Computed values

Formula; Space group; Theory; Result; measured
PtPdSb; Pnma; DFT-r2SCAN; D(EF) 0.47 per eV per atom; -
wurtzite InAs; -; MACE-MPA-0 (machine-learned potential); average volume per atom 29.7 Å³ per atom; InAs (F-43m): volume = 27.79 Å³/atom (diffraction)